First-principles data

CaBi2ZrS6 (R-3m) by DFT (r2SCAN) → net spin moment 0.00 Bohr magnetons per atom
ordered Hf$_{0.5}$Zr$_{0.5}$SiO$_{4}$ (I$\bar{4}$m2), at T = 300 K by DFT (r2SCAN) → lattice thermal conductivity along the a axis 17 W/m-K, lattice thermal conductivity along the b axis 17 W/m-K, κ$_{ph}$ ∥ c 18 W/m-K
HfTi$_{2}$Ir$_{2}$In$_{3}$ (Amm2) by DFT (r2SCAN) → perceptual lightness L* 79, redness (a*) 2, colour coordinate b* 2, chroma C* 3
AgHgSI (P2$_{1}$2$_{1}$2$_{1}$) by r2SCAN with spin–orbit coupling → spin-orbit-induced spin splitting in the valence band 30 meV, spin-splitting parameter α of the valence band 0.25 eV Å, spin splitting of the conduction band 0.00 meV
L-SbOF by r2SCAN+rVV10 → G 21.6 GPa, E 53.5 GPa, lateral contraction ratio ν 0.24, ρ$_{calc}$ 5.38 g cm⁻³, bulk modulus B 29.5 GPa, universal anisotropy index (5G_V/G$_{R}$ + K$_{V}$/K$_{R}$ − 6) 1.7
Ba2YNbO6 (Fm-3m) by DFT (r2SCAN) → lowest zone-centre optic mode frequency (negative when imaginary) -79.56 cm⁻¹
Ca$_{3}$Al$_{2}$Si$_{3}$O$_{12}$ (Ia$\bar{3}$d) by DFT (r2SCAN) → average volume per atom 10.4 Å³ per atom; vs measured: volume 10.41 Å³/atom (348 K, diffraction)
rock-salt CrN (Fm-3m) by revPBE → spin moment per Cr atom 2.12 μB; vs measured: ordered moment 2.4 μB (for Cr, in the orthorhombic phase below the Néel point, by neutron diffraction)
double perovskite La$_{2}$MgGeO$_{6}$(11$\bar{2}$0) surface, outermost layer O, subsurface O and O by DFT (r2SCAN) → surface formation energy 1.28 J/m²
pre-perovskite PbTiO$_{3}$, at 15 gigapascals by hybrid DFT (HSE06) → computed direct gap E$_{g}$,dir 2.780 eV
VCoAs (Pnma), at T = 300 K by DFT (r2SCAN) → 50% thermal conductivity accumulation frequency at 100 nm grain size 124 cm⁻¹, 90% thermal conductivity accumulation frequency at 100 nm grain size 228 cm⁻¹
La$_{3}$Mg$_{2}$Co (Cmmm) by DFT (r2SCAN) → imaginary part of the interband dielectric function at 3 eV 10, imaginary part of the interband dielectric function at 5 eV 3.4
melt-quenched amorphous Ge$_{14}$Si$_{20}$Sb$_{10}$Se$_{10.1}$S$_{45.9}$ (at.%) by hybrid DFT (HSE06) (remark: a learned potential made the glass) → computed electronic band gap ignoring tail states 2.407 eV
HfZrPdAu (P4mm) by DFT (r2SCAN) → imaginary part of the interband dielectric function at 3 eV 17, imaginary part of the interband dielectric function at 5 eV 10
FeV$_{2}$Te$_{4}$ (C2/m) by DFT (r2SCAN) → n(Te 5p) per atom summed over filled states 4.5, occupied Te 5p band centre relative to E$_{F}$ -3.37 eV
Hf$_{3}$VS$_{4}$Se$_{4}$ (P$\bar{3}$m1) by r2SCAN+D3(BJ) → density of states within about 0.4 eV of the Fermi energy 0.198 states/eV per atom, spin polarisation near the Fermi level 71.79 %, maximum atom-resolved spin moment 1.416 μB